delta-Ni2Al3: calculated and measured properties

Young's modulus
- calculated, PBEsol: 227.6 GPa
- calculated, r2SCAN: 244 GPa
- calculated, PET-OMAD-S (machine-learned potential): 215.1 GPa
- calculated, PET-OMat-S (machine-learned potential): 208.9 GPa
- calculated, HSE06: 238.4 GPa
- expt.: 224 GPa
- expt.: 229 GPa (nanoindentation)

Entropy at 300 K
- calculated, PET-OMAD-S (machine-learned potential): 118.2 J/(K mol Al3Ni2)
- calculated, PBEsol: 118 J/(K mol Al3Ni2)
- expt.: 136.5 J/(mol K) (standard entropy, δ, 298 K)
- expt.: 136.4 J/(mol K) (standard entropy, hexagonal, 298 K)

Lattice constant a
- calculated, PBEsol: 3.998 Å
- calculated, PBE: 4.042 Å
- calculated, r2SCAN: 4.002 Å
- expt.: 4.036 Å (D5_13)
- expt.: 4.04 Å (D5_13 type)

Melting point
- calculated, r2SCAN: 1728 K
- expt.: 1406 K (incongruent (peritectic))
- expt.: 1405 K

Density
- calculated, PBE: 4.744 g/cm³
- calculated, PBEsol: 4.882 g/cm³
- calculated, r2SCAN: 4.873 g/cm³
- expt.: 4.76 g/cm³ (hexagonal)
- expt.: 4.787 g/cm³ (X-ray)

Formation energy
- calculated, PET-OMat-S (machine-learned potential): -0.613 eV/atom
- calculated, HSE06: -0.679 eV/atom
- calculated, r2SCAN: -0.642 eV/atom
- calculated, TM: -0.561 eV/atom
- calculated, SevenNet-0 (machine-learned potential): -0.625 eV/atom
- calculated, PW91: -0.614 eV/atom
- calculated, LDA: -0.647 eV/atom
- calculated, the RPA on formation and cohesion (on PBEsol's orbitals): -0.57 eV/atom
- calculated, vdW-DF2: -0.656 eV/atom
- calculated, PBEsol: -0.625 eV/atom
- calculated, r²SCAN+rVV10: -0.63 eV/atom
- calculated, optB88-vdW: -0.65 eV/atom
- calculated, RPA@r²SCAN: -0.581 eV/atom
- calculated, PBE: -0.618 eV/atom
- expt.: -283 kJ/mol, or -0.586 eV/atom (formation enthalpy, δ, 298 K)
- expt.: -282.4 kJ/mol, or -0.5854 eV/atom (formation enthalpy, hexagonal, 298 K)

Lattice constant c
- calculated, PBEsol: 4.872 Å
- calculated, r2SCAN: 4.863 Å
- calculated, PBE: 4.906 Å
- expt.: 4.897 Å (D5_13)
- expt.: 4.891 Å (hexagonal)